First-principles data

Ta4MnNi (space group I422)
functional: DFT (r2SCAN)
μ_0M_s: 0.17 T
P(E_F): -4 %

Cu2ZrTe2Se (space group C2/m), electrons
functional: HSE06 + SOC
thermopower S with 1e+19 carriers/cm³ at 900 K: -370 uV/K
thermopower S with 1e+20 carriers/cm³ at 900 K: -243 uV/K
thermopower S with 1e+21 carriers/cm³ at 900 K: -75 uV/K

C26H28CoN2O10 (space group P-1)
functional: r2SCAN+rVV10
paramagnetic Curie–Weiss temperature: -0.64 K

Pm-3m KMgF3(110) grown on I-42d ZnCN2(110)
functional: r2SCAN+rVV10 with HSE06 band edges
VBO (KMgF3 relative to ZnCN2): -3.90 eV
CBO (KMgF3 relative to ZnCN2): 0.98 eV

La2PdPtSn4 (space group Amm2)
functional: DFT (r2SCAN)
V/N: 25.4 A^3/atom

Sc3MgO (space group Pm-3m)
functional: DFT (LDA)
V/N: 17.0 A^3/atom

FrSnP (space group P63mc)
functional: r2SCAN+rVV10
shortest Sn–P distance: 2.66 angstrom
shortest Fr–P distance: 3.50 angstrom

V2Ti2O7 (space group C2/m), (010) surface, 8.6 Å film
functional: hybrid DFT (HSE06)
remark: doubtful
E_vac − E_CBM: 4.47 eV

AgCuAl2Te4 (space group I-4), hole trapped by its own lattice distortion
functional: r2SCAN+rVV10
remark: no self-trapped carrier was found
self-trapping energy E_ST: 0.00 eV

Ta3B2(110) surface (space group P4/mbm)
functional: DFT (r2SCAN)
E_surf: 3.57 J/m^2

Ba2LaRuO6 (space group R-3)
functional: hybrid DFT (HSE06)
remark: not the ground state
V/N: 15.5 A^3/atom
experimental value: Ba2LaRuO6 (P-1): volume 15.59 Å³/atom (diffraction)

BaPdPtAl5 (space group Imm2)
functional: DFT (r2SCAN)
stiffness coefficient c44: 42.6 GPa
stiffness coefficient c55: 47.7 GPa
stiffness coefficient c66: 67.7 GPa

BaPdGaSn (space group R3m)
functional: DFT (r2SCAN)
electronic density of states N(E_F) with SO coupling: 0.53 per eV per atom

CaZn2As2 (space group P-3m1)
functional: hybrid DFT (HSE06)
theoretical lowest direct bandgap: 1.32 eV
theoretical E_gap with SO coupling: 1.19 eV

BiNiSbO6 (space group P42nm)
functional: r2SCAN+U
remark: without LO-TO splitting
highest Γ-point phonon frequency: 737 cm^-1

GaNbO4 (space group C2/m)
functional: DFT (r2SCAN)
phonon cutoff frequency: 1018 cm^-1
ω_LO,max at Γ: 1018 cm^-1
average phonon frequency ⟨ω⟩: 387 cm^-1
first-moment Debye temperature: 743 K
largest phonon band gap: 0 cm^-1
ZPVE: 72.0 meV atom⁻¹

ZrOsAs (space group P-62m)
functional: DFT (r2SCAN)
shortest Os–As distance: 2.53 angstrom
shortest Zr–As distance: 2.76 angstrom

6H-ZnS (space group P63mc), T = 600 K
functional: DFT (r2SCAN)
cubic anharmonic force as a percentage of the harmonic force at classical thermal displacements: 30
percentage contribution of four-phonon processes to the scattering of heat-carrying phonons: 32
percent of lattice heat conduction due to interband phonon tunneling: 3

In3Ga4Sb6As (space group Cm)
functional: DFT (PBEsol)
formation enthalpy: -0.10 eV per atom

zinc-blende Ge0.5Si0.5, Sb replacing Ge
functional: r2SCAN with HSE06 band edges
remark: further charges may be stable
trap level E_t − E_v (+/0): 1.07 eV
trap depth E_c − E_t (+/0): 0.02 eV

Y2Si(PO4)2(P2O7) (space group P21212)
functional: r2SCAN shifted to the HSE06 gap
refractive index along the a axis at 589 nm: 1.56
n_b(589 nm): 1.58
refractive index for 589 nm light polarised parallel to the c-axis: 1.61

Cd2HgZnSe3S (space group Pmm2), (001)-plane biaxial strain: -2.4%
functional: SCAN+rVV10
remark: doubtful: the cell isn't fully relaxed
theoretical bandgap energy: 0.43 eV

Hf3ZrO (space group R-3m), Sn replacing Zr, 1 out of 7
functional: BEEF-vdW
near-Fermi-level density of states (DOS, window half-width ≈ 0.4 eV): 0.779 states/eV per atom

Ca4AgAu3 (space group I4/mmm)
functional: DFT (r2SCAN)
stiffness coefficient c11: 81.0 GPa
stiffness coefficient c12: 33.7 GPa
stiffness coefficient c13: 40.2 GPa
stiffness coefficient c33: 75.0 GPa
stiffness coefficient c44: 22.0 GPa
stiffness coefficient c66: 17.8 GPa

Ni3Pd (space group I4/mmm)
functional: DFT (r2SCAN)
NN Ni–Ni separation: 2.55 angstrom
shortest Ni–Pd distance: 2.55 angstrom

Tl2BiSbTe4 (space group P2/m)
functional: r2SCAN's bands fitted to HSE06's (with spin-orbit coupling)
HSE06+SOC band gap of the bands used: 0.09 eV

Ce4B2N5 (space group C2/m)
functional: DFT (r2SCAN)
shear modulus G: 90.9 GPa
E-modulus: 224 GPa
Poisson's ratio σ: 0.23
density: 7.18 g/cm3
bulk modulus under hydrostatic loading: 138 GPa
Ranganathan–Ostoja-Starzewski anisotropy index: 0.16
experimental value: Ce4B2N5 (monoclinic): density 7.03 g/cm³ (calculated from X-ray cell)

Cs4CdU3O12 (space group Im-3m)
functional: hybrid DFT (HSE06)
theoretical E_gap with SO coupling: 2.93 eV

Ge0.25Si0.75/Ge0.6875Si0.3125 heterostructure (substrate: Si0.25Ge0.75(110))
functional: HSE06 + SOC
CBO (Ge0.6875Si0.3125 relative to Ge0.25Si0.75): 0.293 eV
VBO (Ge0.25Si0.75 relative to Ge0.6875Si0.3125): -0.253 eV
theoretical band gap E_g of Ge0.25Si0.75: 0.917 eV
theoretical band gap E_g of Ge0.6875Si0.3125: 0.956 eV

Pb8S5SeTe2 (space group P2/m), +1.5% strain applied along the [001] axis
functional: DFT (PBEsol)
V/N: 27.9 A^3/atom

SrZn2P2(101) surface (space group I4/mmm), 11.2 Å slab
functional: HISS
E_vac − E_VBM: 5.33 eV
experimental value: SrZn2P2 (P-3m1): surface ionisation energy 5 eV (powder, photoelectron yield spectroscopy)

BaLaAuTeS2 (space group Cmcm)
functional: r2SCAN+rVV10 shifted to the HSE06 gap
static index of refraction (electronic only): 2.61
high-frequency dielectric constant: 6.81
n(589 nm): 2.88
long-wavelength birefringence: 0.080
double refraction for 589 nm light: 0.135
absorption threshold for vertical transitions at α = 1 μm⁻¹: 2.36 eV